First-principles data

ordered Cs0.5Rb0.5Br [P4/mmm] by r²SCAN+rVV10 → ΔH_f -1.99 eV/atom
PbSb2O6-type manganese antimonate (10-11) surface, top layer O, then O and Sb, from the bulk band edges by DFT-HSE06 → surface electron affinity (EA) 4.93 eV
C10H12BrNO2 [P21] by r²SCAN+rVV10 → convex hull distance ΔE_hull 217 meV/atom, cohesive energy 4.72 eV/atom, D_calc 1.72 g cm⁻³
RhPtZn2 [Fm-3m] by PBEsol + spin-orbit coupling → electron–phonon coupling constant λ 0.10, Σλ_ν/λ for the three lowest phonon branches (ν = 1–3) 48 %, critical temperature for superconductivity 0.00 K, anisotropic superconducting transition temperature 0.00 K, Sommerfeld constant γ including the electron-phonon factor (1 + λ) 3.2 mJ/(K² mol of formula units), spin-summed density of states at the Fermi energy 0.31 per eV per atom
Cs2IrOCl5 [Cmcm] by r²SCAN+rVV10 → rms displacement u_rms of Cs along [100] at T = 298 K 0.158 angstrom, r.m.s. amplitude of vibration of cesium parallel to the b axis at 298 K 0.160 angstrom, rms displacement of Cs along c at 298 K 0.166 angstrom, rms displacement u_rms of Ir along [100] at T = 298 K 0.124 angstrom, r.m.s. amplitude of vibration of iridium parallel to the b axis at 298 K 0.129 angstrom, rms displacement of Ir along c at 298 K 0.125 angstrom
Y6AgSe4 [Cmcm] by r²SCAN+rVV10 → ΔH_f -1.56 eV/atom
Rb4KHg3F12 [Im-3m] by DFT-r2SCAN → shear modulus G 10.9 GPa, modulus of elasticity in tension 30.3 GPa, negative ratio of transverse to axial strain 0.39, D_calc 5.23 g cm⁻³, inverse volume compressibility 45.3 GPa, A_U 2.0
Ca2GaSi3 [Fmmm] by DFT-r2SCAN → resistivity × MFP, worst axis 29.3 ×10⁻¹⁶ Ω m²
Hf2NbTe2 [I4/mmm] by PBEsol + spin-orbit coupling → intrinsic resistivity at 300 K 31.0 micro-ohm cm
MnCr2F8 [I-42m] by r²SCAN+U → hole effective mass in the ab plane 5.7 m0, c-axis hole mass m_h,c 32 m0
ordered Hg0.6Cd0.4Te [R-3m], on the lattice of Hg3Zn2Te5 by DFT-PBEsol (remark: doubtful: the k-mesh, or the interpolation on it, may be too coarse) → density of states within about 0.2 eV of the Fermi energy 0.467 states/eV per atom
ordered Sc0.6Al0.4N [R-3m], +2% biaxial strain in the (0001) plane by r²SCAN-L → E_strain 12.52 meV/atom, average in-plane normal stress (+ tensile, − compressive) 10.27 GPa
Dy3Ga5O12 garnet by DFT-HSE06 → atomic volume 11.6 Å3/atom [measured: volume = 11.65 Å³/atom (300 K, diffraction)]
VCr3Rh12 [P4/mmm] by DFT-r2SCAN → shear modulus G 148 GPa, modulus of elasticity in tension 369 GPa, negative ratio of transverse to axial strain 0.24, D_calc 11 g cm⁻³, inverse volume compressibility 240 GPa, A_U 0.42
Co2MnO5(OH) [Pnma] by DFT-r2SCAN → D_calc 5.52 g cm⁻³, formation energy ΔE_cp relative to the most competing phases 26 meV/atom, cohesive energy 4.62 eV/atom
Ru9Al3B8 [P-62m], 99Ru Mössbauer effect by DFT-r2SCAN → mean isomer shift δ with respect to metallic ruthenium -0.41 mm/s